## IrPtNiSi3 [R3m]
hybrid DFT (HSE06) results
volume: 14.8 Å³ per atom

## Y3ZrRh4 [P4/mmm]
DFT (r2SCAN) results
volume: 19.4 Å³ per atom

## LaYO3 [P-3m1], 2:2 superlattice
BEEF-vdW results
volume: 15.4 Å³ per atom

## KSrRhCl6 [P-31c]
r2SCAN+rVV10 results
volume: 28.4 Å³ per atom

## Ba2Cu2HfSe4S [Cm]
DFT (PBEsol) results
volume: 23.5 Å³ per atom

## NiPtAu2Ag4 [Pm]
CHGNet 0.3.0 (machine-learned potential) results
volume: 16.8 Å³ per atom

## Zr2CuGa3 [R-3m]
DFT (PBEsol) results
volume: 16.1 Å³ per atom

## KAuH2 [Immm]
AM05 results
volume: 19.1 Å³ per atom

## BaP15 [P-1]
r2SCAN+rVV10 results
volume: 22.1 Å³ per atom

## ordered NaHgTe0.5Se0.5 [C2/m]
DFT (PBEsol) results
volume: 29.3 Å³ per atom

## ScAl3SiC4 [P3m1]
DFT (r2SCAN) results
volume: 11.3 Å³ per atom

## HgCd2BeTe4 [P-42m]
r2SCAN+rVV10 results
volume: 29.9 Å³ per atom

## LiTi2PbO6 [C2/c]
MACE-MPA-0 (machine-learned potential) results
volume: 14.1 Å³ per atom

## BaCuAsS3 [Pbam]
DFT (r2SCAN) results
volume: 24.8 Å³ per atom

## CaCd3Cl8 [R-3m]
r2SCAN+rVV10 results
volume: 25.3 Å³ per atom

## Pb(OH)Cl [C2/m]
rev-vdW-DF2 results
volume: 17.7 Å³ per atom
expt.: volume 17.49 Å³/atom (diffraction)

## Sr3Cu4Ag2 [C2/m]
DFT (r2SCAN) results
volume: 23.6 Å³ per atom

## Zn2MoO4(TeO3) [P21]
DFT (r2SCAN) results
volume: 14.2 Å³ per atom
expt.: volume 14.14 Å³/atom (293 K, diffraction)

## ordered Hf1.5Ti0.5Zn [P4mm]
DFT (r2SCAN) results
volume: 18.7 Å³ per atom

## ordered Hg0.25Zn0.75Se0.25S0.75 [Pmm2]
PET-OMat-S (machine-learned potential) results
volume: 22.6 Å³ per atom

## Y3Ni6N [C2/m]
DFT (r2SCAN) results
volume: 15.0 Å³ per atom

## LiBaSH [P4/nmm]
DFT (r2SCAN) results
volume: 21.3 Å³ per atom

## HfRu2Cd [P4/mmm]
rSCAN results
volume: 16.4 Å³ per atom

## TlSr4Al2O9 [I4/mmm]
DFT (r2SCAN) results
volume: 13.2 Å³ per atom

## Ca2MnO4 [I4/mmm]
hybrid DFT (HSE06) results
remark: not the ground state
volume: 11.5 Å³ per atom

## SrMg2Y [P4/mmm]
vdW-DF3-opt2 results
volume: 30.7 Å³ per atom

## TaF [P-1]
DFT (r2SCAN) results
volume: 15.6 Å³ per atom

## Sc4Ir3Al16 [P4/mmm]
DFT (r2SCAN) results
volume: 17.2 Å³ per atom

## antifluorite Li2Te, (001) in-plane biaxial strain of -1.5%
SevenNet-0 (machine-learned potential) results
volume: 22.5 Å³ per atom
expt.: unstrained Li2Te (Fm-3m): volume 22.93 Å³/atom (diffraction)

## Ni2In2Ga [Immm]
DFT (r2SCAN) results
volume: 15.9 Å³ per atom

## PbSnTe2 [P4/mmm]
r2SCAN+rVV10 results
volume: 33.0 Å³ per atom

## SrCuSb [P4/nmm]
SevenNet-0 (machine-learned potential) results
volume: 25.8 Å³ per atom